DFT results

* trigonal ordered Ga0.5Al0.5Te0.125Se0.875 (space group P3m1), -1% strain applied along the [11-20] axis: PET-MAD-S 1.6+D3(BJ) (machine-learned potential) min. optical phonon freq. at Γ (imag. as negative) 12.21 cm-1
* monoclinic Mo2OCl8 (space group C2/m): r2SCAN+U+rVV10 m*_DOS (electrons) 3.5 m₀, effective conduction band density of states (300 K) 1.6e+20 cm^-3, energy separation to the next conduction band of the same spin 0.07 eV, energy offset to the CBM of the other spin channel 0.88 eV, hole mass 2.9 m₀, hole DOS effective mass 1.7 m₀
* CuBe2GaTe4 (space group I-42m): HSE06+D3 ΔHf -0.38 eV atom⁻¹
* orthorhombic AgCuFr2S4 (space group Amm2): GGA-PBEsol ΔHf -0.50 eV atom⁻¹
* a-Be0.8In0.2O1.1 deposited on GaN: r²SCAN (remark: a learned potential made the glass) volumetric mass density of the gate dielectric 3.836 g/cm3, insulator's high-frequency relative permittivity ε∞ 3.120
* cubic Au7Ni (space group Fm-3m): SevenNet-l3i5 (machine-learned potential) (remark: without LO-TO splitting) highest Γ-point phonon frequency 168 cm-1
* V3Ru5CuGe (space group Cm): r²SCAN rigidity modulus 112 GPa, modulus of elasticity in tension 294 GPa
* CaIrAu (space group Imma): BLYP density of states N(E) averaged over approximately EF ± 0.2 eV 0.800 states/eV per atom
* L12 Ni3Mn (space group Pm-3m), Mn and Ni on each other's sites, charge: 0: r²SCAN close anti-site pair energy 1.05 eV
* tetragonal ordered Mg0.5Hg0.25Zn0.25S (space group I-42m), point defect H(i), in the growth regime where the defect forms most readily: r2SCAN with HSE06 band edges ΔEf(q = +1) with the Fermi energy at the VBM -0.29 eV, ΔEf(q = -1) with the Fermi energy at the VBM 4.42 eV
* rhombohedral CuGeAsS (space group R3m): r2SCAN + SOC (remark: The undoped crystal's own electrons and holes change the coefficient by 10 μV/K or more up to 10²⁰ per cm³ at 300 K, up to 10²⁰ at 600 K and up to 10²¹ at 900 K, and the second set's often at heavier doping and lower temperature too. Those values, of which some even have their sign reversed, hang on the overlap, and on giving electrons and holes the same relaxation time. r2SCAN can close a real gap. HSE06 gives these bands a gap of 0.40 eV) σ/τ (undoped, 300 K) 4.7 ×10¹⁸ per Ω m s, σ/τ (undoped, 600 K) 10 ×10¹⁸ per Ω m s, σ/τ (undoped, 900 K) 18 ×10¹⁸ per Ω m s
* BaZrO3–BaSnO3 heterointerface, (001) orientation, at the in-plane lattice constant of BaZrO3: a dielectric-dependent hybrid + SOC (remark: this method failed a lab check: barrier for electrons) ΔEc (BaSnO3 relative to BaZrO3) -2.613 eV
* tetragonal Ga3Y6Mg2Si (space group I4mm): HISS mean atomic volume 23.9 Å3/atom
* MgZn3Se4 (space group I-42m): r2SCAN, harmonic r2SCAN phonon cutoff frequency ω_max 315 cm-1, ω_min at cell-doubling q-points (r2SCAN, negative if imaginary) 53 cm-1, ratio of the upper to the lower edge of the first phononic band gap (r2SCAN, 1 if gapless) 1.214
* rhombohedral IrAg2KCl6 (space group R-3): r2SCAN+rVV10 root-mean-square displacement of potassium along the c axis at 298 K 0.148 Å, 298 K rms displacement ⟨u_⊥c²⟩^(1/2) of potassium atoms 0.204 Å, root-mean-square displacement of silver along the c axis at 298 K 0.271 Å, 298 K rms displacement ⟨u_⊥c²⟩^(1/2) of silver atoms 0.165 Å, root-mean-square displacement of iridium along the c axis at 298 K 0.149 Å, 298 K rms displacement ⟨u_⊥c²⟩^(1/2) of iridium atoms 0.124 Å
* trigonal ULi2Br6 (space group P-31c): r2SCAN+rVV10 E_hull 0.0 meV atom⁻¹, atomisation energy per atom 3.69 eV atom⁻¹, density 4.75 g/cm3
* trigonal Sc3Sb2Se (space group P-3m1): r²SCAN density 5.34 g/cm3, decomposition energy (negative if stable) 25 meV atom⁻¹, atomisation energy per atom 4.62 eV atom⁻¹, N(EF) 0.33 per eV per atom
* Zn(0001)/lithium metasilicate-structured Li2SiO3(100) interface: r2SCAN+rVV10 (remark: this method failed a lab check: a work of adhesion's change between two substrates) interface separation energy 0.44 J/m2, interfacial work of adhesion (bounded above by 2γ of the metal) 0.44 J/m2, Young's contact angle 104 degrees
* Zn10Fe3P11S36 (space group P1): r2SCAN+rVV10, by a search for non-collinear orders total magnetic moment allowing for noncollinear order 2.06 μB per formula unit
* tetragonal La4NS3 (space group I4/mmm): r²SCAN mean atomic volume 24.0 Å3/atom
* orthorhombic Co2BaO4 (space group Cmc21): HSE calculated minimum direct band gap 2.83 eV
* Sr6MgHf(BO3)6 (space group R-3): r²SCAN density 4.61 g/cm3, decomposition energy (negative if stable) 16 meV atom⁻¹, atomisation energy per atom 6.45 eV atom⁻¹
* hexagonal NiTi5Sb3 (space group P63/mcm): r²SCAN electron occupation of the 5p subshell per antimony atom 3.7, EF-referenced center of mass of the occupied Sb 5p partial DOS -3.96 eV
* hexagonal tungsten mononitride (space group P63mc): GGA-PBEsol mean atomic volume 11.5 Å3/atom; vs experiment: WN (P-6m2): volume = 10.23 Å³/atom (diffraction)
* monoclinic Cd2SrK2Te4 (space group C2/m), (010) plane strained biaxially by -2.4%, remaining dimensions unchanged: GGA-PBEsol (remark: doubtful) hole effective mass (harmonic mean over directions) 0.642 m₀
* cubic dysprosia (space group Ia-3), point defect Cr(Dy), at (0, 0, 0), Wyckoff 8a: r2SCAN with HSE06 band edges ZPL energy for electron capture by the +1 charge state 3.72 eV, Franck–Condon relaxation energy on electron trapping by the +1 charge state 0.97 eV, mean phonon energy Eph for capture of an electron by the +1 charge state 66 meV, lower-bound Huang-Rhys factor for capture of an electron by the defect with charge +1 14.7, classical activation energy for non-radiative electron capture by a centre of charge +1 1.95 eV, vertical emission energy for radiative electron capture by the +1 state 2.75 eV
* MAX-phase GaMo2C, +1% strain applied along the [1-100] axis: HSE min. optical phonon freq. at Γ (imag. as negative) 82.51 cm-1
* tetragonal Al5AgTe8 (space group P-42m), T = 600 K: r2SCAN+rVV10 median free path ℓ of the phonons that carry heat 13 nm, median group velocity vg of the heat carriers 1.5 km s⁻¹, median phonon lifetime (heat-carrying modes) 9.0 ps
* Ca3Al2O6 (space group I4/mmm): r²SCAN lattice thermal conductivity along the most conductive direction at 600 K (BTE, r2SCAN) 4.84 W/(m·K)
* hexagonal BiAl5Ba5 (space group P-6m2): r²SCAN partial DOS of Ba 5d states at EF per eV and Ba atom 0.25, partial DOS of Al 3p states at EF per eV and Al atom 0.13, partial DOS of Bi 6s states at EF per eV and Bi atom 0.006, partial DOS of Bi 6p states at EF per eV and Bi atom 0.025
* trigonal indium tellurate (space group P321), electrons: HSE06 + SOC thermoelectric power (TEP) at 900 K with doping of 1e+18 per cubic centimetre -460 μV K⁻¹, thermoelectric power (TEP) at 900 K with doping of 1e+19 per cubic centimetre -266 μV K⁻¹, thermoelectric power (TEP) at 900 K with doping of 1e+20 per cubic centimetre -102 μV K⁻¹
* alpha-bismuth(III) oxide (space group P21/c): r²SCAN rigidity modulus 30 GPa, modulus of elasticity in tension 77 GPa; vs experiment: Bi2O3 (β (tetragonal)): Young's modulus = 90 GPa (490 nm film on fused quartz, (021) oriented, nanoindentation)